| formula | space group | system | theory | remark | result | observed |
|---|---|---|---|---|---|---|
| Sr$_6$N$_2$Te$_3$ | I4/mmm | temp. 300 K | r2SCAN+rVV10 | - | a-axis lattice thermal conductivity 2.5 W/(m·K); b-direction phonon thermal conductivity k$_{ph}$ 2.5 W/(m·K); lattice thermal conductivity along the c axis 1.3 W/(m·K) | - |
| KGeO(PO$_4$) | Pna2$_1$ | carbon at the oxygen position (C$_\text{O}$), crystallographic site 4a located at 0.11, 0.81, 0.53 | r2SCAN with HSE06 band edges | - | zero-phonon energy for electron capture at a centre of charge +2 3.63 eV; relaxation energy E$_{rel}$ (electron capture, initial charge +2) 1.55 eV; mean phonon energy ħω for electron capture at q = +2 116 meV; Huang–Rhys factor (lower bound) for electron capture in the +2 charge state 13.4; configuration-coordinate crossing-point barrier for electron capture by the +2 charge state 0.70 eV; emission peak energy for radiative electron capture in charge state +2 2.08 eV | - |
| Ca4DyO(BO3)3 | Cm | - | r2SCAN | signs depend on the cell's orientation | electro-optic tensor element r$_{53}$ 0.77 pm/V; electro-optic tensor element r$_{13}$ 0.73 pm/V; electro-optic tensor element r$_{23}$ -0.66 pm/V; electro-optic tensor element r$_{51}$ 0.43 pm/V | - |
| CaSbAsO$_6$ | P-31c | - | r2SCAN | - | principal EFG component V$_{zz}$ at the Ca site -1.56 ×10²¹ V/m²; asymmetry parameter η of the Ca EFG tensor 0.00; Ca NQCC (absolute value) 1.54 MHz; highest-frequency Ca NQR line 0.329 MHz; principal EFG component V$_{zz}$ at the Sb site 5.86 ×10²¹ V/m²; asymmetry parameter η of the Sb EFG tensor 0.00 | - |
| CuMg$_{14}$AlO$_{16}$ | Pmmm | p-type carriers | r2SCAN+SOC | The undoped crystal's own electrons and holes change the coefficient by 10 μV/K or more up to 10¹⁸ per cm³ at 900 K, and the second set's often at heavier doping and lower temperature too. Those values hang on the gap, and on giving electrons and holes the same relaxation time. r2SCAN usually makes a gap too narrow. HSE06 gives these bands a gap of 2.64 eV | (PF/τ)_max (300 K) 8.2 ×10¹⁰ W/(m K² s); (PF/τ)_max (600 K) 12 ×10¹⁰ W/(m K² s); (PF/τ)_max (900 K) 14 ×10¹⁰ W/(m K² s) | - |
| Ta$_5$Ga$_2$Sb | Fmmm | - | r2SCAN | - | n(Ta 5d) per atom summed over filled states 4.1; normalized first moment of the occupied Ta 5d projected density of states about E$_F$ -2.32 eV; n(Ga 4s) per atom summed over filled states 1.0; normalized first moment of the occupied Ga 4s projected density of states about E$_F$ -7.53 eV; n(Ga 4p) per atom summed over filled states 2.5; normalized first moment of the occupied Ga 4p projected density of states about E$_F$ -3.40 eV | - |
| FrGaO$_2$ | I-42d | biaxially strained by -3.6% in the (001) plane, cell otherwise fixed | r2SCAN+D3(BJ)-ATM | - | energy relative to the unstrained structure 29.80 meV atom⁻¹; average in-plane normal stress (+ tensile, − compressive) -7.894 GPa | - |
| Sr$_2$TeS | P6$_3$/mmc | - | HSE06 | - | calculated minimum direct band gap 3.08 eV; calculated fundamental gap including spin–orbit effects 2.11 eV; calculated E$_g$^dir (with SOC) 2.90 eV | - |
| Na3ScF6 | P21/c | holes | r2SCAN+SOC | The holes are so heavy that they may hop rather than move in bands, which the calculation assumes | absolute Seebeck coefficient S(T = 900 K) at doping level N = 1e+18 cm⁻³ 1002 uV/K; absolute Seebeck coefficient S(T = 900 K) at doping level N = 1e+19 cm⁻³ 804 uV/K; absolute Seebeck coefficient S(T = 900 K) at doping level N = 1e+20 cm⁻³ 606 uV/K; absolute Seebeck coefficient S(T = 900 K) at doping level N = 1e+21 cm⁻³ 408 uV/K | - |
| AsO$_2$ | P-1 | - | r2SCAN+rVV10 | - | 11 component of the elastic stiffness tensor in Voigt notation 78.0 GPa; 12 component of the elastic stiffness tensor in Voigt notation 10.0 GPa; 13 component of the elastic stiffness tensor in Voigt notation 33.4 GPa; 22 component of the elastic stiffness tensor in Voigt notation 40.4 GPa; 23 component of the elastic stiffness tensor in Voigt notation 20.7 GPa; 33 component of the elastic stiffness tensor in Voigt notation 143 GPa | - |
| ScGaAlN$_3$ | I4mm | +1.6% strain along [001], no Poisson relaxation | PBEsol | - | energy relative to the unstrained structure 2.487 meV atom⁻¹; tension-positive uniaxial stress 5.395 GPa | - |
| SrZnOSe | P6$_3$mc | - | r2SCAN | - | E$_f$ -2.0 eV atom⁻¹ | - |
| BaCaAl4O8 | P-31m | holes | r2SCAN+SOC | - | absolute Seebeck coefficient S(T = 900 K) at doping level N = 1e+18 cm⁻³ 847 uV/K; absolute Seebeck coefficient S(T = 900 K) at doping level N = 1e+19 cm⁻³ 649 uV/K; absolute Seebeck coefficient S(T = 900 K) at doping level N = 1e+20 cm⁻³ 450 uV/K; absolute Seebeck coefficient S(T = 900 K) at doping level N = 1e+21 cm⁻³ 253 uV/K | - |
| V$_2$O$_5$ | P2$_1$/c | - | HSE06 | - | calculated minimum direct band gap 3.23 eV; calculated fundamental gap including spin–orbit effects 3.11 eV | V2O5 (Pmmn): smallest direct gap = 2.3 eV (powder, diffuse reflectance), band gap = 2.06 eV (powder, diffuse reflectance) |
| ScHfZr$_4$ | Immm | - | r2SCAN | - | modulus of rigidity (G) 61.1 GPa; modulus of elasticity 151 GPa; Poisson's ratio 0.23; density 7.17 g cm⁻³; hydrostatic bulk modulus 94.6 GPa; universal anisotropy index (5G_V/G$_R$ + K$_V$/K$_R$ − 6) 0.27 | - |
| Ba$_2$LaIrO$_6$ | P4$_2$/m | - | r2SCAN | - | modulus of rigidity (G) 39.6 GPa; modulus of elasticity 108 GPa; Poisson's ratio 0.36; density 7.40 g cm⁻³; hydrostatic bulk modulus 131 GPa; universal anisotropy index (5G_V/G$_R$ + K$_V$/K$_R$ − 6) 3.6 | - |